1. Na2PdCuH6 (Fm-3m): isotropic Eliashberg theory in r2SCAN Tc (iso. Eliashberg, r2SCAN) 4.1 K
2. Al₂ZnTi (P4/mmm): isotropic Eliashberg theory in r2SCAN Tc (iso. Eliashberg, r2SCAN) 0.0 K
3. InTcTi₂ (P4/mmm): isotropic Eliashberg theory in r2SCAN Tc (iso. Eliashberg, r2SCAN) 0.0 K
4. PdH (P63mc): isotropic Eliashberg theory in r2SCAN Tc (iso. Eliashberg, r2SCAN) 1.8 K [experiment: PdH (Fm-3m): superconducting temperature 8.8 K]